Computed values

crystal  space group  theory  remark  formation energy [eV atom⁻¹]  expt.
Pt2 Sc3  P-3m1  DFT-r2SCAN  -  -1.18  -
CuBeGaSe3  Cm  DFT-r2SCAN  -  -0.67  -
Ni3CuAl2  P4/mmm  DFT-PBEsol  -  -0.46  -
ordered TiS$_{1.25}$Te$_{0.75}$  P3m1  rev-vdW-DF2  -  -1.16  -
Mo1 P4 Ta1 W2  Amm2  DFT-PBEsol  -  -0.70  -
LaAsSe  Pnma  r2SCAN+rVV10  -  -1.80  -
osmium diantimonide  Pnnm  r2SCANh  -  -0.13  formation enthalpy = -22.2 kJ/mol (powder, high-temperature direct synthesis calorimetry)
B2 Ba2 Ca1 O6  C2/m  DFT-r2SCAN  -  -3.10  -
Ba1 C2 F2 O6 Pb2  R-3m  r2SCAN+rVV10  -  -2.19  -
Rb3Mn2Br7  I4/mmm  r2SCAN+U+rVV10  -  -1.64  -
Ba3 N1 Te1  P6$_3$/mmc  r2SCAN+rVV10  -  -1.17  -
Cd1 Cu2 S1 Se3 Sn1  Cm  DFT (LDA)  doubtful: it includes the strain energy of another functional's geometry  -0.36  -
ScRuZn  Imma  DFT-r2SCAN  -  -0.43  -
Ga1 In2 Li3 Te6  I-42d  DFT-r2SCAN  -  -0.77  -
Be1 Pd2  I4/mmm  DFT-PBEsol  -  -0.52  -
Ba2In3Ga  Cm  DFT-r2SCAN  -  -0.61  -
HoZn2  Imma  DFT-r2SCAN  -  -0.46  -
ordered GeSe$_{0.5}$Te$_{0.5}$  Cm  r2SCAN-L  doubtful: it includes the strain energy of another functional's geometry  -0.11  -
Al2 Cu1 Te6 Zn2  P1  PET-OMat-S (machine-learned potential)  -  -0.36  -
Ir1 Mn2 O6  P-42$_1$m  r2SCAN+U  -  -1.56  -
α-beryllium dibromide  -  HSE06+D3  -  -1.09  formation enthalpy = -88.4 kcal/mol (298 K)
ordered Cs$_{0.5}$K$_{1.5}$S  I-42d  vdW-DF-C09  doubtful: it includes the strain energy of another functional's geometry  -1.31  -
Cs2 I1 K1 O1  P4/mmm  DFT-HSE06  -  -1.26  -
Br6 Li2 Rb1 Sc1  R-3  r2SCAN+rVV10  -  -1.88  -
chiolite (Na$_5$Al$_3$F$_{14}$)  -  BEEF-vdW, with its ensemble's spread  -  -3.36  formation enthalpy = -7580 kJ/mol, or -3.57 eV/atom (298 K, thermochemical tables)
B1 Bi1 O4 Sr1  C2/m  DFT (LDA)  doubtful: it includes the strain energy of another functional's geometry  -2.53  -
Bi1 Ge1 Rb1  P6$_3$mc  SCAN  -  -0.21  -
4H-gold  -  DFT-r2SCAN  -  0.00  -
nickel(II) hexachlorostannate(IV)  P-31c  r2SCAN+U+rVV10  -  -1.11  -
Na2CePrS4  P2/m  DFT-r2SCAN  -  -2.08  -
MgMn4Si8O22  P1  r2SCAN+U  -  -2.81  -
HfZrSn2S8  Cm  vdW-DF3-opt1  -  -1.12  -